Measured properties

## LiTaO3 (R3c, hexagonal axes, 30 atoms per cell, undoped, melt Li/Ta 0.951, powder X-ray diffraction)
Experimental results
cell volume V: 317 Å³

## TaMnP (Pnma, 12 atoms per cell, single crystal, 293 K, single-crystal X-ray diffraction)
Experimental results
cell volume V: 156 Å³